orthorhombic mercury(II) bromide [Cmc2_1, #36] was studied in HSE, where its calculated E_gap equals 3.19 eV. Experiment gives it an optical gap of 3.6 eV (from a Tauc plot, at an unstated temperature, by diffuse reflectance).

trigonal Al3P2As [P3m1, #156] was studied in PBE0, where its calculated E_gap equals 2.75 eV.

trigonal CeTh2O6 [P-3m1, #164] was studied in HSE, where its calculated E_gap equals 3.58 eV.

BeHgS2 [P-4m2] was studied in HSE, where its calculated E_gap equals 2.10 eV.

A (11-20)-oriented surface of trigonal SnGe2 [P-3m1, #164] (4.3-Å-thick slab passivated with hydrogen) was studied in GGA-PBE, where its calculated E_gap equals 1.53 eV.

rhombohedral cadmium(II) bromide [R-3m, #166] was studied in HSE06+D3, where its calculated E_gap equals 4.09 eV.

Within HSE, rhombohedral Ba2BiI [R-3m, #166] is found to have a calculated E_gap of 1.38 eV.

Within GGA-PBE, TbCuGa [Pnma] (remark: 4f levels left out) is found to have a calculated E_gap of 0.00 eV.

Within HSE, trigonal Cu2ZrBr6 [P-3, #147] is found to have a calculated E_gap of 2.54 eV.

Within GGA-PBE, tetragonal TaRu2Al [P4/mmm, #123] is found to have a calculated E_gap of 0.00 eV.

tetragonal K3BeF5 [I4/mcm, #140] was studied in HSE, where its calculated E_gap equals 8.64 eV.

Within r2SCANh, Li2CdGeO4 [I-42m] is found to have a calculated E_gap of 3.75 eV.